{"compound": "rhombohedral UNa₈O₆", "space_group": "#148", "method": "r²SCAN", "theoretical band gap [eV]": 0.00}
{"compound": "Ge2PoO6", "space_group": "P-31m", "method": "HSE06", "theoretical band gap [eV]": 4.00}
{"compound": "monoclinic SnGeSi₆", "space_group": "#6", "system": "shear strain of +0.75% between the [100] and [001] directions", "method": "r²SCAN", "remark": "doubtful: the gap is so narrow that the bands may be crossed or inverted", "theoretical band gap [eV]": 0.06}
{"compound": "orthorhombic selenious anhydride", "space_group": "#26", "system": "under biaxial strain of +0.75% in the (100) plane", "method": "HSE06+D3", "theoretical band gap [eV]": 5.19}
{"compound": "cubic silicon(IV) oxide", "space_group": "#217", "method": "r²SCAN", "theoretical band gap [eV]": 6.52, "experiment": "SiO2 (P3121): band gap 8.6 eV (XPS valence edge plus core-level electron energy loss onset)"}
{"compound": "hexagonal MoZrCN", "space_group": "#174", "method": "optB88-vdW", "theoretical band gap [eV]": 0.00}
{"compound": "hexagonal PtLa₂As₂", "space_group": "#194", "system": "under biaxial strain of +3% in the (0001) plane", "method": "r²SCAN", "theoretical band gap [eV]": 0.00}
{"compound": "orthorhombic titanium trisulphide", "space_group": "#63", "system": "under biaxial strain of +1.5% in the (010) plane", "method": "HSEsol", "theoretical band gap [eV]": 1.00, "experiment": "unstrained TiS3 (P21/m): band gap 0.9 eV (77 K, photocurrent spectroscopy)"}
{"compound": "orthorhombic KHgI₃·H₂O", "space_group": "#33", "method": "HSE06", "theoretical band gap [eV]": 2.63}
{"compound": "Mg0.5Zn0.5V2O6", "space_group": "C2/m", "system": "random alloy", "method": "HSE06", "theoretical band gap [eV]": 3.97}
{"compound": "trigonal Al₂InNAs₂", "space_group": "#156", "method": "r²SCAN", "theoretical band gap [eV]": 0.00}
{"compound": "La3SiC2O9F3", "space_group": "Amm2", "method": "r²SCAN", "theoretical band gap [eV]": 4.99}